Computed values

Compound  Symmetry  Case  Functional  Remark  Result  observed
Ba2ZnSe2F2  P-4m2, tetragonal  -  DFT-r2SCAN  -  isochoric heat capacity (50 K) 61.6 J/(mol K); isochoric heat capacity (100 K) 119.7 J/(mol K); isochoric heat capacity (200 K) 156.1 J/(mol K); isochoric heat capacity (298 K) 165.9 J/(mol K); isochoric heat capacity (600 K) 172.2 J/(mol K); isochoric heat capacity (1000 K) 173.6 J/(mol K)  -
NiAg2Cu4  R3m  at 10 GPa  PBEsol+DMFT  -  electronic heat capacity coefficient γ 10.157 mJ/(mol K²)  -
Ba3Ge6O9N4  P3  -  DFT-r2SCAN  -  isochoric heat capacity (50 K) 95 J/(mol K); isochoric heat capacity (100 K) 205 J/(mol K); isochoric heat capacity (200 K) 334 J/(mol K); isochoric heat capacity (298 K) 407 J/(mol K); isochoric heat capacity (600 K) 499 J/(mol K); isochoric heat capacity (1000 K) 528 J/(mol K)  -
LaMg3Si2  C2/m  -  DFT-r2SCAN  -  energy above hull 47 meV/atom; cohesive energy 3.46 eV/atom; states at Fermi level 0.26 per eV per atom; unenhanced Sommerfeld coefficient 3.66 mJ/(mol K²); density 3.38 g/cm³  -
a-Fe0.68Nb0.16Si0.16  -  -  DFT-r2SCAN  a learned potential made the glass; some cells are partly ordered  vibrational entropy at 300 K 3.44 k_B per atom; zero-point energy 39.2 meV/atom  -
rubidium uranium tin selenide Rb2U2SnSe6  C2/m, monoclinic  -  r2SCAN+rVV10  -  energy above hull 1 meV/atom; cohesive energy 4.40 eV/atom; states at Fermi level 0.21 per eV per atom; unenhanced Sommerfeld coefficient 5.4 mJ/(mol K²); density 5.56 g/cm³; formation energy with spin-orbit coupling -1.380 eV/atom  -
Mg-Ag-Ga compound Mg6Ag10Ga  P-31m, trigonal  -  DFT-r2SCAN  -  energy above hull 72 meV/atom; cohesive energy 2.55 eV/atom; states at Fermi level 0.31 per eV per atom; unenhanced Sommerfeld coefficient 12.6 mJ/(mol K²); density 6.98 g/cm³  -
La-Pd compound La2Pd  Pnma, orthorhombic  -  DFT-r2SCAN  -  energy above hull 24 meV/atom; cohesive energy 4.55 eV/atom; states at Fermi level 1.04 per eV per atom; unenhanced Sommerfeld coefficient 7.38 mJ/(mol K²); density 7.27 g/cm³  -
PuAlSiH  P-6m2, hexagonal  -  DFT-r2SCAN  -  energy above hull 1 meV/atom; cohesive energy 3.97 eV/atom; states at Fermi level 0.07 per eV per atom; unenhanced Sommerfeld coefficient 0.68 mJ/(mol K²); density 7.96 g/cm³; formation energy with spin-orbit coupling -0.496 eV/atom  -
hafnium beryllium boride HfBeB  P-6m2, hexagonal  -  DFT-r2SCAN  -  energy above hull 8 meV/atom; cohesive energy 6.11 eV/atom; states at Fermi level 0.30 per eV per atom; unenhanced Sommerfeld coefficient 2.13 mJ/(mol K²); density 9.76 g/cm³; formation energy with spin-orbit coupling -0.655 eV/atom  -
LiCSO3F3  P21/c, monoclinic  -  r2SCAN+rVV10  -  vibrational entropy (50 K) 30.6 J/(mol K); vibrational entropy (100 K) 68.4 J/(mol K); vibrational entropy (200 K) 129.6 J/(mol K); vibrational entropy (298 K) 180.0 J/(mol K); vibrational entropy (600 K) 297.0 J/(mol K); vibrational entropy (1000 K) 399.6 J/(mol K)  -
Ca4RhPd2  R-3m  -  DFT-r2SCAN  -  energy above hull 56 meV/atom; cohesive energy 3.64 eV/atom; states at Fermi level 0.31 per eV per atom; unenhanced Sommerfeld coefficient 5.18 mJ/(mol K²); density 4.68 g/cm³  -
Ca-La-Y-Bi compound CaLa2YBi4  P2/m, monoclinic  -  r2SCAN+rVV10  -  energy above hull 55 meV/atom; cohesive energy 4.27 eV/atom; states at Fermi level 0.47 per eV per atom; unenhanced Sommerfeld coefficient 8.80 mJ/(mol K²); density 7.51 g/cm³; formation energy with spin-orbit coupling -1.132 eV/atom  -
gold arsenide AuAs  Cmcm, orthorhombic  -  DFT-PBEsol  -  lowest optical phonon at the zone centre (negative if imaginary) 61.68 cm⁻¹; mean linear thermal expansion coefficient at 300 K 14.08 10⁻⁶/K; mean Grüneisen parameter at 300 K 1.855; heat capacity at constant pressure at 300 K 50.04 J/(mol K); entropy at 298.15 K 86.68 J/(mol K)  -
Cu2HgSiS4  I-42m, tetragonal  -  DFT-r2SCAN  -  vibrational entropy (50 K) 40.0 J/(mol K); vibrational entropy (100 K) 95.2 J/(mol K); vibrational entropy (200 K) 187.2 J/(mol K); vibrational entropy (298 K) 254.4 J/(mol K); vibrational entropy (600 K) 385.6 J/(mol K); vibrational entropy (1000 K) 484.8 J/(mol K)  -
Yb-Au compound YbAu  Pnma, orthorhombic  -  DFT-r2SCAN  -  energy above hull 0.0 meV/atom; cohesive energy 3.67 eV/atom; states at Fermi level 0.79 per eV per atom; unenhanced Sommerfeld coefficient 3.72 mJ/(mol K²); density 12.82 g/cm³; formation energy with spin-orbit coupling -0.980 eV/atom  -
Ta-V-Fe compound Ta2VFe  P4/mmm, tetragonal  (110) face, 6.5 Å film  PBEsol+DMFT  -  electronic heat capacity coefficient γ 25.668 mJ/(mol K²)  -
Fe-Co-Ni compound FeCoNi6  P4/mmm, tetragonal  -  DFT-r2SCAN  -  energy above hull 18 meV/atom; cohesive energy 4.72 eV/atom; states at Fermi level 0.91 per eV per atom; unenhanced Sommerfeld coefficient 17.12 mJ/(mol K²); density 9.00 g/cm³  -
In3TiSn2O6  C2/m  -  PBEsol+DMFT  -  electronic heat capacity coefficient γ 30.98 mJ/(mol K²)  -
Tm-Mn compound TmMn2  P63/mmc, hexagonal  -  DFT-r2SCAN  -  energy above hull 10 meV/atom; states at Fermi level 0.73 per eV per atom; unenhanced Sommerfeld coefficient 5.19 mJ/(mol K²); density 8.03 g/cm³; net moment without 4f moments 0.00 μB per formula unit  -
Ta-Mo compound TaMo3  Immm, orthorhombic  -  PBEsol+DMFT  -  electronic heat capacity coefficient γ 4.684 mJ/(mol K²)  -
Hf6PtZn5  Immm  -  DFT-r2SCAN  -  energy above hull 71 meV/atom; cohesive energy 4.60 eV/atom; states at Fermi level 0.67 per eV per atom; unenhanced Sommerfeld coefficient 19.1 mJ/(mol K²); density 12.4 g/cm³; formation energy with spin-orbit coupling -0.340 eV/atom  -
strontium vanadium molybdenum oxide SrVMoO6  P1, triclinic  -  r2SCAN+U  -  isochoric heat capacity (50 K) 31.5 J/(mol K); isochoric heat capacity (100 K) 74.7 J/(mol K); isochoric heat capacity (200 K) 134.1 J/(mol K); isochoric heat capacity (298 K) 168.3 J/(mol K); isochoric heat capacity (600 K) 206.1 J/(mol K); isochoric heat capacity (1000 K) 217.8 J/(mol K)  -
Y3RuAl3Ge2  P-62m  -  DFT-r2SCAN  -  energy above hull 0.0 meV/atom; cohesive energy 5.00 eV/atom; states at Fermi level 0.26 per eV per atom; unenhanced Sommerfeld coefficient 5.58 mJ/(mol K²); density 5.54 g/cm³  -
Dy-Pt-In compound DyPtIn  P-62m, hexagonal  -  DFT-r2SCAN  4f levels left out  energy above hull 0.0 meV/atom; states at Fermi level 0.80 per eV per atom; unenhanced Sommerfeld coefficient 5.67 mJ/(mol K²); density 12.17 g/cm³; formation energy with spin-orbit coupling -1.133 eV/atom  -
Sc-Ir-Co compound Sc4IrCo3  P4/mmm, tetragonal  -  PBEsol+DMFT  -  electronic heat capacity coefficient γ 12.640 mJ/(mol K²)  -
Mn-Fe-Sn compound MnFe2Sn3  Cmmm, orthorhombic  -  DFT-r2SCAN  -  isochoric heat capacity (50 K) 45.0 J/(mol K); isochoric heat capacity (100 K) 98.4 J/(mol K); isochoric heat capacity (200 K) 132.6 J/(mol K); isochoric heat capacity (298 K) 141.6 J/(mol K); isochoric heat capacity (600 K) 147.6 J/(mol K); isochoric heat capacity (1000 K) 148.8 J/(mol K)  -
CaLaPd2  Pmc21  -  DFT-r2SCAN  -  energy above hull 8 meV/atom; cohesive energy 4.33 eV/atom; states at Fermi level 0.64 per eV per atom; unenhanced Sommerfeld coefficient 6.04 mJ/(mol K²); density 6.66 g/cm³  -
manganese aluminum silicide Mn3Al9Si  P63/mmc, hexagonal  -  DFT-r2SCAN  -  energy above hull 0.0 meV/atom; cohesive energy 3.83 eV/atom; states at Fermi level 0.38 per eV per atom; unenhanced Sommerfeld coefficient 11.6 mJ/(mol K²); density 3.90 g/cm³  -
Li3VO4  Pnma  -  DFT-r2SCAN  -  vibrational entropy (50 K) 4.8 J/(mol K); vibrational entropy (100 K) 22.4 J/(mol K); vibrational entropy (200 K) 73.6 J/(mol K); vibrational entropy (298 K) 122.4 J/(mol K); vibrational entropy (600 K) 236.8 J/(mol K); vibrational entropy (1000 K) 332.0 J/(mol K)  -
amorphous Sb38Ge20Te23Se19  -  -  r2SCAN+rVV10  a learned potential made the glass  vibrational entropy at 300 K 5.52 k_B per atom; zero-point energy 20.9 meV/atom  -
EuMg2Bi2  P-3m1  -  r2SCAN+rVV10  -  isochoric heat capacity (50 K) 58.0 J/(mol K); isochoric heat capacity (100 K) 92.5 J/(mol K); isochoric heat capacity (200 K) 114.5 J/(mol K); isochoric heat capacity (298 K) 119.5 J/(mol K); isochoric heat capacity (600 K) 123.5 J/(mol K); isochoric heat capacity (1000 K) 124.5 J/(mol K)  heat capacity = 122 J/(mol K) (trigonal CaAl2Si2-type, single crystal, 300 K, PPMS heat capacity)